First-principles data

Crystal	Space group	Functional	Volume [Å³ per atom]	experimental value
TaO2(CNO)	C2	r2SCAN+rVV10	14.6	-
alpha-manganese(III) oxyhydroxide	-	r2SCAN+rVV10	8.6	volume = 8.72 Å³/atom (diffraction)